Simulation summary

## BP (P6<sub>3</sub>/mmc, No. 194)
PET-OMAD-S (machine-learned potential) results
volume per atom: 10.1 Å³/atom
measured: BP (F-43m): volume 11.77 Å³/atom (diffraction)